GaFe8Sc3 (R3m), platinum at the iron position (site 2 of 4), 12.5% Pt doping
functional: hybrid DFT (HSE06)
density of states within about 0.4 eV of the Fermi energy: 0.402 states/eV per atom
near-EF spin polarization: -24.98 %
total magnetization of the cell: 17.55 μ_B
maximum local spin moment: 3.100 μ_B

Ti2WV3C6 (P-3m1), at the lattice parameters of Ta3WTi2C6
functional: DFT-PBEsol
density of states within about 0.4 eV of the Fermi energy: 0.511 states/eV per atom

YFe2Ge2 (I4/mmm)
functional: hybrid DFT (HSE06)
remark: doubtful: it relaxed to a cell whose proportions differ from the given one's by over 8%
density of states within about 0.4 eV of the Fermi energy: 0.277 states/eV per atom
near-EF spin polarization: -37.57 %
maximum local spin moment: 3.141 μ_B

HfTiZr2O2 (P1)
functional: DFT (LDA)
density of states within about 0.4 eV of the Fermi energy: 0.401 states/eV per atom

ReTa4Te10 (Cm), (001) biaxial strain, ε = +1%
functional: HISS
density of states within about 0.4 eV of the Fermi energy: 0.315 states/eV per atom

pyrite-type PtSb2 (Pa-3), -2.25% biaxial strain in the (001) plane, other dimensions held
functional: rev-vdW-DF2
density of states within about 0.4 eV of the Fermi energy: 0.176 states/eV per atom
strain-induced change in total energy: 21.31 meV atom⁻¹
average in-plane stress (σxx + σyy)/2 (tensile > 0): -6.966 GPa

Sr2ZnGa2 (C2/m), neutral Zn-on-Ga antisite (4-fold site), 30-atom cell
functional: DFT-PBEsol
density of states within about 0.4 eV of the Fermi energy: 0.623 states/eV per atom

Ni2Pt2CoMn (P2)
functional: DFT-PBEsol
density of states within about 0.4 eV of the Fermi energy: 1.435 states/eV per atom
maximum local spin moment: 3.117 μ_B

Ti2InS (R3m), neutral O interstitial, 28-atom cell
functional: r2SCAN+D3(BJ)-ATM
density of states within about 0.4 eV of the Fermi energy: 0.639 states/eV per atom

Ca10CuAg (I4/mmm), +1.2% biaxial strain in the (110) plane
functional: DFT (LDA)
density of states within about 0.4 eV of the Fermi energy: 1.055 states/eV per atom
strain-induced change in total energy: 1.756 meV atom⁻¹
average in-plane stress (σxx + σyy)/2 (tensile > 0): 0.579 GPa

NiSi2 (nickel disilicide) (Fm-3m), platinum at the silicon position, 1 out of 32
functional: r2SCAN+SOC
remark: doubtful
density of states within about 0.4 eV of the Fermi energy: 0.244 states/eV per atom

Pt3Ta2S2Se8 (C2/m)
functional: r2SCAN+D3(BJ)
density of states within about 0.4 eV of the Fermi energy: 0.282 states/eV per atom

HfNb2AlC2 (P63/mmc)
functional: r2SCAN+rVV10
density of states within about 0.4 eV of the Fermi energy: 0.280 states/eV per atom

ordered TiTa0.5Nb0.5 (P2_1/m), 2/2 SL
functional: DFT (r2SCAN)
density of states within about 0.4 eV of the Fermi energy: 1.356 states/eV per atom

Zn3Pb4Se7 (R3m), at 4 gigapascals
functional: DFT-PBEsol
density of states within about 0.4 eV of the Fermi energy: 0.116 states/eV per atom

Zn8Cu4Ag (C2/m), neutral zinc-site vacancy (site 3 of 4), supercell of 26 atoms
functional: DFT (LDA)
density of states within about 0.4 eV of the Fermi energy: 0.268 states/eV per atom

Sn2AlLa9 (P4/mmm), indium at the tin position, 1 out of 4
functional: hybrid DFT (HSE06)
density of states within about 0.4 eV of the Fermi energy: 0.974 states/eV per atom

Zr5Te6 (P-3m1), S substituting for Te (site 3 of 3), 1 in 18
functional: hybrid DFT (HSE06)
density of states within about 0.4 eV of the Fermi energy: 0.390 states/eV per atom

NbSn3S2Se6 (P2/m)
functional: r2SCAN+rVV10
density of states within about 0.4 eV of the Fermi energy: 0.223 states/eV per atom

Zn2In2Ca (Fmmm)
functional: DFT (r2SCAN)
density of states within about 0.4 eV of the Fermi energy: 0.361 states/eV per atom
largest normal-mode wavenumber at the simulation cell's Brillouin-zone center: 235.6 cm^-1

SnTi3C (Cmcm), neutral helium interstitial, supercell of 30 atoms
functional: HSEsol
density of states within about 0.4 eV of the Fermi energy: 0.444 states/eV per atom

Mn2BaGe2 (I4/mmm), antiferromagnetic order between adjacent (001) planes
functional: rVV10
density of states within about 0.4 eV of the Fermi energy: 0.609 states/eV per atom
maximum local spin moment: 2.219 μ_B
measured: Mn2BaGe2 (I4/mmm): ordered moment = 3.6 μB (for Mn, roughly, at 2 K, by neutron diffraction)

ordered IrSn0.5Ge0.5 (P-6m2), 1/1 SL
functional: DFT (LDA)
density of states within about 0.4 eV of the Fermi energy: 0.377 states/eV per atom

MoCaO3 (Pnma), antimony at the calcium position, 25% Sb doping
functional: DFT (LDA)
density of states within about 0.4 eV of the Fermi energy: 0.480 states/eV per atom

Ag5Pt7 (Cm), zinc at the platinum position (site 5 of 7), 1 out of 21
functional: DFT-PBEsol
density of states within about 0.4 eV of the Fermi energy: 0.788 states/eV per atom

MnAl (manganese aluminum) (Pm-3m), titanium at the manganese position, 1 out of 16
functional: DFT (r2SCAN)
density of states within about 0.4 eV of the Fermi energy: 0.516 states/eV per atom
near-EF spin polarization: -35.43 %
maximum local spin moment: 3.465 μ_B

IrLi2Si3 (P6_3/mmc)
functional: r2SCAN+rVV10
density of states within about 0.4 eV of the Fermi energy: 0.259 states/eV per atom

AgAl5Ti2 (Amm2)
functional: DFT-PBEsol
density of states within about 0.4 eV of the Fermi energy: 0.562 states/eV per atom
VRH shear modulus G: 62.79 GPa
VRH Young's modulus: 159.1 GPa
largest normal-mode wavenumber at the simulation cell's Brillouin-zone center: 355.5 cm^-1
maximum local spin moment: 0.162 μ_B
enthalpy of mixing ΔH_mix from the P63/mmc end members TiAg3 and TiAl3: -48.65 meV atom⁻¹

CsRbH2Po2 (Amm2)
functional: WC
density of states within about 0.4 eV of the Fermi energy: 0.477 states/eV per atom

InSc8 (I4/mmm)
functional: DFT-PBEsol
density of states within about 0.4 eV of the Fermi energy: 1.645 states/eV per atom

CaCu5-type Fe5Y, scandium at the yttrium position, 1 out of 6
functional: r2SCAN+rVV10
density of states within about 0.4 eV of the Fermi energy: 0.738 states/eV per atom
near-EF spin polarization: -59.99 %
total magnetization of the cell: 72.63 μ_B
maximum local spin moment: 2.842 μ_B

Pt3Nb (P2_1/m), bismuth at the niobium position (site 2 of 2), 1 out of 8
functional: DFT-PBEsol
density of states within about 0.4 eV of the Fermi energy: 0.548 states/eV per atom